PBEsol, quasi-harmonic to first order, at constant pressure, with the electrons' part, if any run on chromium aluminum carbide MAX phase (Cr2AlC) finished: molar heat capacity C_p at 300 K using the PBEsol functional = 78.8 J/(mol K); vs lab value: heat capacity = 84 J/(mol K) (ceramic, 298 K)
PBEsol, quasi-harmonic to first order, at constant pressure, with the electrons' part, if any run on hexagonal Pd1 Sc1 Sn1 (space group P-62c) finished: molar heat capacity C_p at 300 K using the PBEsol functional = 73.8 J/(mol K)
PBEsol, quasi-harmonic to first order, at constant pressure, with the electrons' part, if any run on tetragonal Cd1 Sb2 Sn1 (space group P-4m2) finished: molar heat capacity C_p at 300 K using the PBEsol functional = 97.6 J/(mol K)
PBEsol, quasi-harmonic to first order, at constant pressure run on tetragonal terbium phosphate (TbPO4) finished: molar heat capacity C_p at 300 K using the PBEsol functional = 101.4 J/(mol K); vs lab value: heat capacity = 105.3 J/(mol K) (298.15 K, fit to adiabatic calorimetry)
PBEsol, quasi-harmonic to first order, at constant pressure, with the electrons' part, if any run on half-Heusler DyPdBi finished: molar heat capacity C_p at 300 K using the PBEsol functional = 74.4 J/(mol K)
PBEsol, quasi-harmonic to first order, at constant pressure run on rhombohedral tricalcium tungstate (Ca3WO6) (space group R-3) finished: molar heat capacity C_p at 300 K using the PBEsol functional = 198 J/(mol K)
PBEsol, quasi-harmonic to first order, at constant pressure, with the electrons' part, if any run on monoclinic C3 Mo2 Tb2 (space group C2/m) finished: molar heat capacity C_p at 300 K using the PBEsol functional = 140.0 J/(mol K)
PBEsol, quasi-harmonic to first order, at constant pressure run on trigonal O1 Zr3 (space group P-31m) finished: molar heat capacity C_p at 300 K using the PBEsol functional = 93.2 J/(mol K)
PBEsol, quasi-harmonic to first order, at constant pressure, with the electrons' part, if any run on orthorhombic Au1 Sc1 Y1 (space group Pnma) finished: molar heat capacity C_p at 300 K using the PBEsol functional = 75.0 J/(mol K)
PBEsol, quasi-harmonic to first order, at constant pressure, with the electrons' part, if any run on hexagonal Ru1 Sn2 Zr6 (space group P-62m) finished: molar heat capacity C_p at 300 K using the PBEsol functional = 225.0 J/(mol K)
PBEsol, quasi-harmonic to first order, at constant pressure, with the electrons' part, if any run on magnesium scandium sulfide thiospinel (MgSc2S4) finished: molar heat capacity C_p at 300 K using the PBEsol functional = 157.5 J/(mol K)
PBEsol, quasi-harmonic to first order, at constant pressure, with the electrons' part, if any run on YRhB4 (space group Cmmm) finished: molar heat capacity C_p at 300 K using the PBEsol functional = 103.2 J/(mol K)
PBEsol, quasi-harmonic to first order, at constant pressure, with the electrons' part, if any run on hexagonal Ba1 Nb1 O6 Ta1 (space group P63) finished: molar heat capacity C_p at 300 K using the PBEsol functional = 173.7 J/(mol K)
PBEsol, quasi-harmonic to first order, at constant pressure, with the electrons' part, if any run on tetragonal B1 La1 Si2 Tc2 (space group P4/mmm) finished: molar heat capacity C_p at 300 K using the PBEsol functional = 130.2 J/(mol K)
PBEsol, quasi-harmonic to first order, at constant pressure, with the electrons' part, if any run on rhombohedral Al4 Ga2 P5 Si5 (space group R3m) finished: molar heat capacity C_p at 300 K using the PBEsol functional = 339 J/(mol K)
PBEsol, quasi-harmonic to first order, at constant pressure, with the electrons' part, if any run on orthorhombic Au3 Ge5 Ra2 (space group Ibam) finished: molar heat capacity C_p at 300 K using the PBEsol functional = 254 J/(mol K)
PBEsol, quasi-harmonic to first order, at constant pressure run on fcc aluminum (Al) finished: molar heat capacity C_p at 300 K using the PBEsol functional = 24.0 J/(mol K); vs lab value: heat capacity = 24.3 J/(mol K) (300 K)
PBEsol, quasi-harmonic to first order, at constant pressure run on hexagonal tantalum dihydride (TaH2) (space group P63mc) finished: molar heat capacity C_p at 300 K using the PBEsol functional = 31.8 J/(mol K)
PBEsol, quasi-harmonic to first order, at constant pressure, with the electrons' part, if any run on cubic Mg1 S2 (space group Pa-3) finished: molar heat capacity C_p at 300 K using the PBEsol functional = 66.6 J/(mol K)
PBEsol, quasi-harmonic to first order, at constant pressure, with the electrons' part, if any run on hexagonal H1 Ir3 Zr5 (space group P63/mcm) finished: molar heat capacity C_p at 300 K using the PBEsol functional = 212.4 J/(mol K)
PBEsol, quasi-harmonic to first order, at constant pressure, with the electrons' part, if any run on B2 AuZn finished: molar heat capacity C_p at 300 K using the PBEsol functional = 52.8 J/(mol K); vs lab value: heat capacity = 52.6 J/(mol K) (298 K)
PBEsol, quasi-harmonic to first order, at constant pressure, with the electrons' part, if any run on cubic thallium tantalum selenide (Tl3TaSe4) (space group I-43m) finished: molar heat capacity C_p at 300 K using the PBEsol functional = 200.8 J/(mol K)
PBEsol, quasi-harmonic to first order, at constant pressure, with the electrons' part, if any run on rhombohedral Hg1 Li4 P2 (space group R3m) finished: molar heat capacity C_p at 300 K using the PBEsol functional = 158.9 J/(mol K)
PBEsol, quasi-harmonic to first order, at constant pressure, with the electrons' part, if any run on orthorhombic Ga3 P2 Si5 (space group Pmm2) finished: molar heat capacity C_p at 300 K using the PBEsol functional = 214 J/(mol K)